DFT-r2SCAN predicts that tetragonal H2 Rh1 Zr2 (space group I4/mmm) has a theoretical density of 7.58 g/cc, an energy relative to competing phases of 55 meV atom⁻¹, a cohesive energy of 4.97 eV/atom and a DOS at the Fermi level of 0.64 per eV per atom.

r²SCAN+rVV10 predicts that rhombohedral Al1 Mn3 O8 Tl1 (space group R-3m) has a theoretical density of 4.72 g/cc, an energy relative to competing phases of 46 meV atom⁻¹ and a cohesive energy of 5.16 eV/atom.

r²SCAN+U predicts that VO2 (space group Pbca) has a maximum atomic magnetic moment μ_max of 0.81 μ_B, a J_s of 0.38 T and an energy advantage of parallel spin alignment over the best alternative arrangement of 22.8 meV per magnetic atom.

GLLB-SC gives Sc2GaN3 (space group I4/mmm) a conduction-band effective mass of 0.37 m0.

DFT-r2SCAN predicts that orthorhombic F4 O4 Zr3 (space group Cmmm) has a theoretical minimum direct energy gap of 4.33 eV.

phonons alone in PBEsol, at 300 K gives Th3OsIr2Sn3 (space group P-62m) an electron mean free path λ (300 K) of 5.6 nm.

DFT-PBE predicts that trigonal Al2 Ge2 La1 (space group P-3m1) has an atomic volume of 22.8 Å3/atom. Measurements on it find a volume of 22.43 Å³/atom (diffraction).

DFT-r2SCAN gives tetragonal SrMoO4 a hole conductivity effective mass (directional harmonic mean) of 2.500 m0.